Calculations on YPt3B (P4mm) with DFT (r2SCAN) yield an energy of formation of -1.0 eV per atom.
Calculations on BiHgCaNa (F-43m, No. 216) with r2SCAN+rVV10 yield an energy of formation of -0.7 eV per atom.
Calculations on Ga4V2Ca (I4/mmm, No. 139) with DFT (LDA) yield an energy of formation of -0.4 eV per atom.
With AM05, we obtain for Sr3Bi2 (P-3m1) (remark: doubtful: it includes the strain energy of another functional's geometry) an energy of formation of -0.9 eV per atom.
With DFT (r2SCAN), we obtain for KSrVO4 (potassium strontium vanadate) (P2_12_12_1, No. 19) an energy of formation of -2.9 eV per atom.
With DFT (r2SCAN), we obtain for SnCuLa (F-43m, No. 216) an energy of formation of -0.7 eV per atom.
Calculations on Fr4O5Te (I4) with r2SCAN+rVV10 yield an energy of formation of -1.5 eV per atom.
With DFT (r2SCAN), we obtain for AgBaPO4 (P-42c, No. 112) an energy of formation of -2.3 eV per atom.
Calculations on CdPbAs2O7 (P-1, No. 2) with DFT (r2SCAN) yield an energy of formation of -1.4 eV per atom.
With hybrid DFT (HSE06), we obtain for ordered Hg0.25Zn0.75Se (P-43m, No. 215) an energy of formation of -0.7 eV per atom.
Calculations on spinel CdAl2O4 (Fd-3m) with DFT-PBEsol yield an energy of formation of -2.5 eV per atom. In the lab, CdAl2O4 (Fd-3m) shows a formation enthalpy of -1917 kJ/mol (298 K, Kubaschewski's thermochemical tables).
With DFT (r2SCAN), we obtain for CsMnBr3 (cesium manganese bromide) (Pm-3m, No. 221) an energy of formation of -1.7 eV per atom.
With DFT (r2SCAN), we obtain for Ga2VZr6 (P-62m, No. 189) an energy of formation of -0.3 eV per atom.
With DFT (LDA), we obtain for Cr4NbHf (F-43m, No. 216) an energy of formation of -0.1 eV per atom.
Calculations on Be2Ni (Fd-3m, No. 227) with DFT (r2SCAN) yield an energy of formation of -0.3 eV per atom.
With MACE-MPA-0 (machine-learned potential), we obtain for Ag2Au2Mg3 (R-3m, No. 166) an energy of formation of -0.4 eV per atom.
Calculations on Ca2TeF2 (I4/mmm, No. 139) with DFT (r2SCAN) yield an energy of formation of -3.3 eV per atom.
Calculations on A15 Mo3Ga (Pm-3n) with DFT (LDA) (remark: doubtful: it includes the strain energy of another functional's geometry) yield an energy of formation of -0.2 eV per atom. Experimentally, Mo3Ga (Pm-3n) has a formation enthalpy of -66.4 kJ/mol (powder, high-temperature direct synthesis calorimetry).
With DFT (r2SCAN), we obtain for UB12H12 (P31c) an energy of formation of -0.3 eV per atom.
Calculations on Sb6WO12 (R-3) with DFT-PBEsol yield an energy of formation of -1.6 eV per atom.
Calculations on MnGeO3 (Pbca) with vdW-DF2 yield an energy of formation of -1.7 eV per atom.
Calculations on GaZn2SbN4 (Pc, No. 7) with r2SCAN+rVV10 yield an energy of formation of -0.2 eV per atom.
Calculations on ZnRuTiSi (F-43m, No. 216) with DFT (r2SCAN) yield an energy of formation of -0.4 eV per atom.
With DFT (r2SCAN), we obtain for thallium indium disulfide-III (P6_3/mmc, No. 194) an energy of formation of -0.7 eV per atom.
Calculations on spinel Sc2CdS4 with DFT-PBE yield an energy of formation of -1.6 eV per atom.
Calculations on AlGaNSb (Pmn2_1, No. 31) with r2SCAN+D3(BJ) yield an energy of formation of -0.2 eV per atom.
With DFT (r2SCAN), we obtain for D019 Co3W (P6_3/mmc, No. 194) an energy of formation of 0.1 eV per atom.
Calculations on SnCuRuMg (F-43m, No. 216) with DFT (r2SCAN) yield an energy of formation of 0.0 eV per atom.
With DFT (r2SCAN), we obtain for KAg(SO4)2 (P-1) an energy of formation of -1.3 eV per atom.
Calculations on SnSc3 (I4/mmm, No. 139) with DFT (r2SCAN) yield an energy of formation of -0.5 eV per atom.
Calculations on PaCuNaSe4 (P2_1/m, No. 11) with DFT (r2SCAN) yield an energy of formation of -1.1 eV per atom.
With DFT (r2SCAN), we obtain for a random mixed crystal of Y0.5Ta0.5B2 (P6/mmm, No. 191) an energy of formation of -0.7 eV per atom.